At the PBEsol level, Co3Sn2S2 (R-3m) shows a density of states within about 0.2 eV of the Fermi level of 0.530 states/eV per atom, a spin polarisation near the Fermi level of 28.64 % and a largest spin moment on one atom of 0.315 μB. When Co3Sn2S2 (R-3m) is measured, the ordered moment is 0.269 μB (rhombohedral shandite-type kagome, for Co, 2 K, neutron powder diffraction).
According to HSE06, orthorhombic Cu1 Pt5 (Cmmm) has a density of states within about 0.2 eV of the Fermi level of 0.585 states/eV per atom.
According to MS0, cubic Sb1 U1 (Fm-3m) has a density of states within about 0.2 eV of the Fermi level of 2.910 states/eV per atom, a mean Fermi velocity of 0.940 10⁵ m/s, a spin polarisation near the Fermi level of 87.26 % and a largest spin moment on one atom of 2.429 μB. Measurements on it find an ordered moment of 2.82 μB (for U, antiferromagnetic).
According to HSE12s, Mo3S2Se4 (P-3m1) has a density of states within about 0.2 eV of the Fermi level of 0.339 states/eV per atom.
According to PBEsol, Ca2N2F (C2/c) (on the lattice of Ba2N2F) has a density of states within about 0.2 eV of the Fermi level of 0.462 states/eV per atom.
According to OFR2, ZnBi2 (P-3m1) (remark: doubtful: the cells may differ in a second way, such as a distortion that only some of them made, so their differences needn't come from the stated change) has a density of states within about 0.2 eV of the Fermi level of 0.482 states/eV per atom.
According to WC, cubic Au (Fm-3m) (ε_[001] = +1.5%, uniaxial) has a density of states within about 0.2 eV of the Fermi level of 0.288 states/eV per atom, a mean Fermi velocity of 13.25 10⁵ m/s, a Drude plasma energy (mean over directions) of 8.860 eV, a Drude plasma energy (in the basal plane) of 8.863 eV, a Drude plasma energy (along c) of 8.855 eV and a resistivity times mean free path, ρλ (mean over directions) of 8.410 10⁻¹⁶ Ω m². As measured, unstrained Au (Fm-3m) has a plasma energy of 9.1 eV (Drude plasma energy), a plasma energy of 8.6 eV (Drude fit to optical data) and a plasma energy of 9.1 eV (Drude model parameter).
At the MS-PBEl level, tetragonal Au1 Ir2 Y3 (P4/mmm) shows a density of states within about 0.2 eV of the Fermi level of 0.521 states/eV per atom.
According to TASK, monoclinic Ga2 Pd1 S4 (C2/m) has a density of states within about 0.2 eV of the Fermi level of 0.499 states/eV per atom.
At the r²SCAN+SOC level, monoclinic Au1 V2 (C2/m) shows a density of states within about 0.2 eV of the Fermi level of 0.935 states/eV per atom.
At the SCAN level, rhombohedral Ag1 Mg4 Pd2 Rh1 (R-3m) shows a density of states within about 0.2 eV of the Fermi level of 0.404 states/eV per atom.
According to HSE06, tetragonal Ni1 Rh4 (I4/m) has a density of states within about 0.2 eV of the Fermi level of 0.998 states/eV per atom.
At the PBEsol level, monoclinic Fe2 Ge2 Mg2 N1 (C2/m) shows a density of states within about 0.2 eV of the Fermi level of 0.481 states/eV per atom.
According to LAK, tetragonal Ca1 Cu1 Ge2 Zn1 (I-4m2) has a density of states within about 0.2 eV of the Fermi level of 0.184 states/eV per atom.
According to BLYP, tetragonal Al1 Cu1 Ta2 (I4/mmm) has a density of states within about 0.2 eV of the Fermi level of 0.508 states/eV per atom and a mean Fermi velocity of 4.905 10⁵ m/s.
According to BEEF-vdW, a thin film exposing the (110) face of Ag1 Pt1 Sc1 Zn1 (around 9 Å in thickness) (remark: doubtful) has a density of states within about 0.2 eV of the Fermi level of 0.500 states/eV per atom.